Simulation summary

* cubic Hf2MnPd (Fm-3m): r2SCAN bandgap calculated with spin–orbit coupling (SOC) 0.00 eV
* tetragonal Sb3SiZr2 (P-4m2): r2SCAN bandgap calculated with spin–orbit coupling (SOC) 0.00 eV
* rhombohedral AsNaTe2Zr2 (R-3m): HSE06 bandgap calculated with spin–orbit coupling (SOC) 0.00 eV
* orthorhombic CuFe5Pt6 (Cmmm): r2SCAN bandgap calculated with spin–orbit coupling (SOC) 0.00 eV
* monoclinic HfMn12 (C2): r2SCAN bandgap calculated with spin–orbit coupling (SOC) 0.00 eV
* Sc3Zr3IrTe2 (P-62m): r2SCAN bandgap calculated with spin–orbit coupling (SOC) 0.00 eV
* Hg0.636Mg0.364S (F-43m), random alloy: HSE06 bandgap calculated with spin–orbit coupling (SOC) 1.49 eV, calculated E_g bowing factor 1.54 eV
* Ca2YPt (Amm2): r2SCAN bandgap calculated with spin–orbit coupling (SOC) 0.00 eV
* tetragonal AsSU (P4/nmm): r2SCAN bandgap calculated with spin–orbit coupling (SOC) 0.00 eV [measured: band gap = 0 eV (a metal, no gap)]
* K8H3Cl4F (R-3m): HSE06 bandgap calculated with spin–orbit coupling (SOC) 5.23 eV
* hexagonal AgTe2 (P6_3/mmc): r2SCAN+rVV10 bandgap calculated with spin–orbit coupling (SOC) 0.00 eV
* Cu2AgAu2Zn2 (C2/m): r2SCAN bandgap calculated with spin–orbit coupling (SOC) 0.00 eV